With r2SCAN+U, we obtain for Cr(PO4)F (P-1) a T_C of 47 K, a T_ord (mean field) of 63 K, a paramagnetic Curie temperature θ_p of 63 K, a bandwidth of spin-wave excitations of 29 meV, a D_sw of 61 meV Å² and a magnetic exchange stiffness (A_ex) of 0.61 pJ/m.
With r2SCAN, we obtain for Ta6FeGa2 (P-62m) a T_C of 72 K, a T_ord (mean field) of 145 K and a paramagnetic Curie temperature θ_p of 145 K.
Calculations on NaV2Cl8 (C2/m) with r2SCAN yield a T_C of 51 K, a T_ord (mean field) of 74 K, a paramagnetic Curie temperature θ_p of 74 K and a bandwidth of spin-wave excitations of 46 meV.
With r2SCAN, we obtain for Rh4PdPt5 (P4/mmm) a T_C of 270 K, a T_ord (mean field) of 364 K and a paramagnetic Curie temperature θ_p of 262 K.
With r2SCAN, we obtain for Ba2InTiO6 (Fm-3m) a T_C of 141 K, a T_ord (mean field) of 173 K, a paramagnetic Curie temperature θ_p of 173 K and a bandwidth of spin-wave excitations of 782 meV.
With r2SCAN, we obtain for KSiF6 (R-3m) a T_C of 64 K, a T_ord (mean field) of 184 K, a paramagnetic Curie temperature θ_p of 184 K and a bandwidth of spin-wave excitations of 910 meV.
Calculations on LuGa (Cmcm) with r2SCAN yield a T_C of 56 K, a T_ord (mean field) of 61 K, a paramagnetic Curie temperature θ_p of 61 K and a bandwidth of spin-wave excitations of 195 meV.
With r2SCAN, we obtain for YNi4Pt (F-43m) a T_C of 284 K, a T_ord (mean field) of 390 K, a paramagnetic Curie temperature θ_p of 390 K and a bandwidth of spin-wave excitations of 593 meV.
With r2SCAN+U, we obtain for vanadium dioxide(M1) a T_C of 82 K, a T_ord (mean field) of 109 K, a paramagnetic Curie temperature θ_p of 109 K, a bandwidth of spin-wave excitations of 106 meV, a D_sw of 102 meV Å² and a magnetic exchange stiffness (A_ex) of 1.4 pJ/m. As measured, it has a Curie-Weiss temperature of -720 K.
With r2SCAN, we obtain for CsPtTeO6 (P312) a T_C of 14 K, a T_ord (mean field) of 25 K and a paramagnetic Curie temperature θ_p of 25 K.
With r2SCAN+U, we obtain for MgCoMn3O8 (R-3m) a T_C of 77 K, a T_ord (mean field) of 151 K, a paramagnetic Curie temperature θ_p of 52 K, a bandwidth of spin-wave excitations of 48 meV, a D_sw of 38 meV Å² and a magnetic exchange stiffness (A_ex) of 0.63 pJ/m.
Calculations on rhombohedral chromium(III) sulfide with r2SCAN yield a T_C of 95 K, a T_ord (mean field) of 173 K, a paramagnetic Curie temperature θ_p of -137 K and a bandwidth of spin-wave excitations of 33 meV. Experiment gives it a Curie temperature of 120 K (roughly) and a Curie-Weiss temperature of -585 K (rhombohedral, from paramagnetic range above 300 K).
With r2SCAN, we obtain for double perovskite barium gadolinium niobate (I4/m) a T_C of 0.70 K, a T_ord (mean field) of 0.89 K, a paramagnetic Curie temperature θ_p of 0.89 K, a bandwidth of spin-wave excitations of 0.095 meV, a D_sw of 0.37 meV Å² and a magnetic exchange stiffness (A_ex) of 0.01 pJ/m.
Calculations on Mn3CrO6 (R-3) with r2SCAN+U yield a T_C of 159 K, a T_ord (mean field) of 219 K, a paramagnetic Curie temperature θ_p of 199 K, a bandwidth of spin-wave excitations of 65 meV, a D_sw of 42 meV Å² and a magnetic exchange stiffness (A_ex) of 2.5 pJ/m.
With r2SCAN+U, we obtain for CaSnVF6 (P-31c) a T_C of 1.2 K, a T_ord (mean field) of 1.4 K, a paramagnetic Curie temperature θ_p of 1.4 K, a bandwidth of spin-wave excitations of 0.38 meV, a D_sw of 2.0 meV Å² and a magnetic exchange stiffness (A_ex) of 0.02 pJ/m.
Calculations on Rb3Ag2NiF9 (P-3m1) with r2SCAN yield a T_C of 383 K, a T_ord (mean field) of 609 K, a paramagnetic Curie temperature θ_p of -338 K and a bandwidth of spin-wave excitations of 802 meV.